Simulation summary

Calculations on Ga₃AlN₄ in Pm with r2SCAN yield a volume of 11.1 Å³ per atom. With r2SCAN, we obtain for SrPdP in Pmc2₁ a volume of 22.0 Å³ per atom. Calculations on Zr3Co4As4 in Pm with r2SCAN yield a volume of 16.1 Å³ per atom. With OFR2, we obtain for hcp Tm in P63/mmc a volume of 29.4 Å³ per atom. When it is measured, the volume is 30.10 Å³/atom (diffraction). Calculations on C₁₇H₁₆OS in P1̄ with r2SCAN+rVV10 yield a volume of 9.3 Å³ per atom. Calculations on cristobalite-type AlPO₄ in I4̄ with PBEsol yield a volume of 15.8 Å³ per atom. When AlPO4 (P3121) is measured, the volume is 12.89 Å³/atom (diffraction). Calculations on TiV3(PO4)6 in R3 with r2SCAN+U yield a volume of 12.8 Å³ per atom. Calculations on MgPtO₃ in P2₁/c with r2SCAN yield a volume of 10.3 Å³ per atom.